Computed values

GeIrSe (No. 4), selenium vacancy (V_{Se}), Wyckoff site 2a, x = 0.15, y = 0.75, z = 0.62 | HSE06 hybrid DFT (remark: further charges may be stable) | (0/1-) defect level above the top of the valence band: 0.92 eV | (0/1-) defect level below the bottom of the conduction band: 0.44 eV
ZrGeO4 (No. 88), biaxial ε_∥ = +0.8%, (100) plane | rigid-ion Morse (force field) (remark: without LO-TO splitting) | highest optical phonon frequency at Γ: 896 cm^-1 [expt.: unstrained ZrGeO4 (I41/a): highest zone-centre phonon 802 cm⁻¹ (powder, Raman spectroscopy)]
NbTiPtSe6 (P3m1) | rVV10 | lowest zone-center optical phonon frequency (negative if imaginary): 22.33 cm^-1
Al2InBr8 (No. 12) | r2SCAN+rVV10 shifted to the HSE06 gap | index of refraction along b at a wavelength of 589 nm: 1.88 | refractive index at 589 nm for light polarized at 4° to a: 1.89 | refractive index at 589 nm for light polarized nearly perpendicular to the ab plane: 2.01
ScRu6Ga5 (Immm) | r2SCAN meta-GGA | electronic density of states at the Fermi level N(E_F): 0.73 per eV per atom
Y0.9In0.1TaO4 (No. 13), random substitutional alloy | r2SCAN meta-GGA | mixing energy: 7.9 meV per atom | alloy interaction parameter: 0.527 eV per shared site | volumetric mass density: 7.56 g/cc | relative excess volume V^E/V_Vegard: 0.5 %
Mo4Zr9B (No. 194) | r2SCAN meta-GGA | bulk modulus K: 136 GPa
AlGaPd (No. 107) | r2SCAN meta-GGA | CIELAB lightness L*: 79 | CIELAB a* (+ red, − green): 1 | color parameter b*: 0.00 | C*_ab: 1